Task: estimate the r2SCAN+rVV10 result for Ag5AuTe4 in C2/m.
Answer: ε′(633 nm) 8.6 and imaginary relative permittivity (2nk) at 633 nm 13

Q: What does HSE06 give for Ta7Pt in I4/mmm (-1.5% uniaxial strain along [100], other dimensions held)?
A: The calculated energy gap is 0.0 eV.

Task: estimate the r²SCAN result for Ba2PdPt3Ga4 in P-4m2.
Answer: unscreened free-carrier plasma energy ħω_p 4.21 eV, lowest unscreened intraband plasma energy over electric-field directions 2.48 eV, lowest plasmon excitation energy 11.85 eV, −ε′/ε″ (633 nm) 0.58, solar absorptance of an opaque sample 36 % and daylight transmission at 10 nm thickness 35 %

As measured, CsCoCl3 (P63/mmc) has a refractive index of 1.772 (at 589 nm, along c, grain immersion in white light).
Q: What does r2SCAN+U+rVV10 shifted to the HSE06 gap give for CsCoCl3 in P63/mmc?
A: The long-wavelength limit of the optical refractive index n_∞ is 1.75, the ε_∞ is 3.07, the refractive index at 589 nm is 1.78, the long-wavelength birefringence is 0.024, the birefringence at 589 nm is 0.026 and the Abbe number is 43.

Task: estimate the r²SCAN result for Cs2LiLa(BO3)2 in Pbcm.
Answer: average Bader charge of Cs 0.86 e, average Bader charge of Li 0.90 e, average Bader charge of La 2.20 e, average Bader charge of B 2.38 e and average Bader charge of O -1.59 e

Task: estimate the HSE06 + SOC result for Mg0.25Zn0.75O/ZnO on Mg0.25Zn0.75O(0001).
Answer: E_c(ZnO) - E_c(Mg0.25Zn0.75O) -0.362 eV, calculated energy gap of Mg0.25Zn0.75O 3.037 eV and calculated energy gap of ZnO 2.472 eV

Q: What does MACE-MPA-0 (machine-learned potential) give for InGa2Al3As4BiSb in Cm?
A: The V/N is 27 A^3/atom.

Q: What does the Boltzmann equation for a metal (r2SCAN, scaled by Ziman's formula, with PBEsol's spin-orbit correction) give for Hf6NiSn2 in P-62m?
A: The r2SCAN Ziman electron-phonon resistivity at 77 K, SOC-corrected where applicable is 9.05 μΩ·cm.

Task: estimate the r²SCAN result for Y2Mn2C3 in C2/m.
Answer: per-atom electron population of the occupied Y(4d) states 2.0, per-atom electron population of the occupied Mn(3d) states 5.7, E_F-referenced center of mass of the occupied Mn 3d partial DOS -2.80 eV, per-atom electron population of the occupied C(2p) states 3.3 and E_F-referenced center of mass of the occupied C 2p partial DOS -3.67 eV

Q: What does HSE06 give for Mo at the C position in 4H-SiC in P63mc (site 2b at 1/3 2/3 0.44) (remark: further charges may be stable)?
A: The zero-phonon line for hole capture in charge state 0 is 1.71 eV, the reorganisation energy λ for hole capture by a centre of charge 0 is 0.30 eV, the mean phonon energy ħω for hole capture at q = 0 is 75 meV, the lower limit of the Huang-Rhys parameter for hole capture at q = 0 is 3.9, the ΔE_b (classical, nonradiative hole capture, q = 0) is 1.67 eV and the E_em (radiative h⁺ capture, initial charge 0) is 1.41 eV.

Task: estimate the r²SCAN result for GdBiO4 in C2/c (at 300 K).
Answer: upper cut-off frequency enclosing 50% of the integrated spectral thermal conductivity κ(ω) 55 1/cm and upper cut-off frequency enclosing 90% of the integrated spectral thermal conductivity κ(ω) 223 1/cm

Q: What does HSE06 give for Ca3TeS2 in Immm?
A: The calculated smallest direct band-gap energy E_g,dir is 2.84 eV, the bandgap calculated with spin–orbit coupling (SOC) is 2.34 eV and the calculated direct band gap with SOC is 2.76 eV.

Task: estimate the HSE06 result for Na4PaF10 in P4/m.
Answer: calculated smallest direct band-gap energy E_g,dir 3.90 eV and bandgap calculated with spin–orbit coupling (SOC) 3.89 eV

As measured, In2Te3 (F-43m) has a volume of 35.18 Å³/atom (diffraction).
Q: What does rev-vdW-DF2 give for Bi2Te3-type In2Te3 in R-3m?
A: The V/N is 31 A^3/atom.

Task: estimate the r²SCAN result for NaTlGeF6 in P312.
Answer: E above hull 25 meV/atom, E_coh 4.04 eV per atom, density 4.45 g/cc and energy of formation including the spin-orbit interaction -2.649 eV per atom

Task: estimate the HSE06 result for K4Ru2OF10 in I4/mmm.
Answer: calculated energy gap 1.9 eV

Q: What does r²SCAN give for Sr2Rh4AuSb3 in P-4m2?
A: The 4d-projected local density of states at the Fermi level per eV per strontium atom is 0.42, the 4d-projected local density of states at the Fermi level per eV per rhodium atom is 0.81, the 5d-projected local density of states at the Fermi level per eV per gold atom is 0.23, the 5s-projected local density of states at the Fermi level per eV per antimony atom is 0.038 and the 5p-projected local density of states at the Fermi level per eV per antimony atom is 0.54.

Q: What does r2SCAN + SOC give for Ni3AuN in Pm-3m?
A: The m_L(Ni) with spins along the a direction is 0.037 Bohr magnetons, the m_L(Au) with spins along the a direction is -0.003 Bohr magnetons and the m_L(N) with spins along the a direction is 0.003 Bohr magnetons.

Task: estimate the r2SCAN+rVV10 result for C19H11Cl2MnN3 in P-1.
Answer: heat of formation -0.1 eV per atom

Q: What does PET-OMAD-S (machine-learned potential) give for Cs2ZrCl4Br2 in C2/m (remark: without LO-TO splitting)?
A: The ω_max(Γ) is 295 1/cm.

Q: What does r2SCAN+U+rVV10 give for Ni(NO3)2·6H2O in P-1?
A: The per-atom electron population of the occupied N(2p) states is 1.8, the N 2p-band center vs. VBM (occupied states) is -7.79 eV, the per-atom electron population of the occupied H(1s) states is 0.4, the H 1s-band center vs. VBM (occupied states) is -7.26 eV, the per-atom electron population of the occupied Ni(3d) states is 8.2 and the Ni 3d-band center vs. VBM (occupied states) is -1.95 eV.

Task: estimate the r2SCAN+rVV10 result for PbTe(100) on top of ScAlCO(01-12).
Answer: work of interfacial separation 0.51 J m⁻² and shortest nearest-neighbour distance across the interface 2.53 Å

Task: estimate the r²SCAN result for YZnAl in P63/mmc.
Answer: nearest-neighbour Zn–Al distance 2.56 Å and nearest-neighbour Y–Zn distance 3.14 Å

Task: estimate the HSE06+D3 result for In2TeSe in P-6m2.
Answer: calculated energy gap 0.7 eV

Task: estimate the r²SCAN result for the neutral S self-interstitial in La5Pb3S in P63/mcm (36-atom cell) (remark: doubtful: a reported test of magnetic order or of stability may not show what is said of it).
Answer: maximum host-atom displacement 1.067 Å

Experimentally, ZnTe (phase not stated) has a band gap of 2.26 eV (300 K, direct; zincblende and wurtzite not distinguished).
Q: What does G0W0 with spin-orbit coupling give for ZnTe in P6422?
A: The calculated energy gap is 1.4 eV.

Q: What does r²SCAN give for Cu3Ag in P63/mmc?
A: The interband part of Im ε(ω) at a photon energy of 0.5 eV is 11, the interband part of Im ε(ω) at a photon energy of 0.75 eV is 3.2, the interband part of Im ε(ω) at a photon energy of 1 eV is 1.6, the interband part of Im ε(ω) at a photon energy of 1.25 eV is 2.1, the interband part of Im ε(ω) at a photon energy of 1.5 eV is 6.9 and the interband part of Im ε(ω) at a photon energy of 2 eV is 10.

Task: estimate the r²SCAN result for Sc4TiAl3 in P4/mmm.
Answer: net magnetization 0.5 μ_B/atom

Task: estimate the r²SCAN result for AsNO in Cc.
Answer: calculated energy gap 3.2 eV

Task: estimate the r²SCAN result for Cu2Au4Al3 in C2/c.
Answer: electric field gradient (EFG) V_zz at copper nuclei -2.35 ×10²¹ V/m², quadrupole asymmetry parameter for copper 0.39, absolute value of eQV_zz/h at the copper nucleus 12.5 MHz and highest Cu NQR frequency 6.40 MHz

Q: What does PBEsol+DMFT give for Y2CuO4 in Cmce?
A: The largest lasting magnetic moment of any d shell in the paramagnetic regime is 0.745 Bohr magnetons and the largest equal-time local magnetic moment of any d shell is 0.907 Bohr magnetons.

Task: estimate the PBEsol + SOC result for Nb2MoSn in P42/mmc.
Answer: rms Fermi velocity 0.27 ×10⁶ m/s, logarithmic average phonon frequency ω_log 19 meV, α²F(ω)/ω-weighted RMS phonon energy 21 meV, Eliashberg function moment 2∫ω α²F(ω) dω 200 meV², energy below which phonons contribute 50% of the EPC constant λ 21 meV and highest phonon energy ħω_max 33 meV